Computed values

Cd2P3Cl (space group C2/c) by r2SCAN -> atomic volume 22.6 A^3/atom [expt.: Cd2P3Cl (Cc): volume 22.13 Å³/atom (diffraction)]
PbVO3Cl (space group #62), positive charge carriers (holes) by r2SCAN+SOC -> thermoelectric power (TEP) at 900 K with doping of 1e+18 per cubic centimetre 822 μV K⁻¹, thermoelectric power (TEP) at 900 K with doping of 1e+19 per cubic centimetre 623 μV K⁻¹, thermoelectric power (TEP) at 900 K with doping of 1e+20 per cubic centimetre 425 μV K⁻¹, thermoelectric power (TEP) at 900 K with doping of 1e+21 per cubic centimetre 227 μV K⁻¹